When Ta5W17GeSb (space group P4mm, No. 99) is calculated with DFT (r2SCAN), the volume is 16.4 Å³/atom.
We ran DFT (r2SCAN) on Y5Ru2In (space group I4/mcm, No. 140) and found that its volume is 25.5 Å³/atom.
We ran r2SCAN+rVV10 on Cs2KAu3As2 (space group R-3m, No. 166) and found that its volume is 31.6 Å³/atom.
When C6H13Cl3CoN2 (space group P21, No. 4) is calculated with r2SCAN+rVV10, the volume is 9.9 Å³/atom. In the lab, it shows a volume of 10.27 Å³/atom (293 K, diffraction).
When pentaniobium trisilicide (space group I4/mcm, No. 140) is calculated with r2SCAN+D4, the volume is 16.0 Å³/atom. As measured, Nb5Si3 (I4/mcm) has a volume of 15.91 Å³/atom (diffraction).
When Sc4Sb2AsTe (space group Cmmm, No. 65) is calculated with hybrid DFT (HSE06), the volume is 24.0 Å³/atom.
When ThCu2Sn (space group P63/mmc, No. 194) is calculated with DFT (r2SCAN), the volume is 19.9 Å³/atom.
When Mg2NiAuN (space group P4/mmm, No. 123) is calculated with DFT (r2SCAN), the volume is 13.7 Å³/atom.